NaLaCdBr6 (space group P-31c, #163) by HSE06 hybrid DFT => computed smallest direct band-gap energy E_g,dir 4.59 eV, computed band gap including spin-orbit coupling 4.50 eV
α-V2O5 (space group Pmmn), -1% biaxial strain in the (001) plane by r2SCAN meta-GGA => computed minimum direct band gap 2.538 eV [measured: unstrained V2O5 (Pmmn): smallest direct gap 2.3 eV (powder, diffuse reflectance)]
LaY4Al2 (space group R-3m) by r2SCAN meta-GGA => (ρλ)_max (worst transport axis) 36.6 ×10⁻¹⁶ Ω m²
wurtzite GaN (space group P63mc), As on N's site next to interstitial F by HSE06 hybrid DFT (remark: As_N–F_i can rearrange into a lower defect; the host may rearrange around As_N–F_i(+3)) => net magnetic moment of the defect with charge +3 0 μB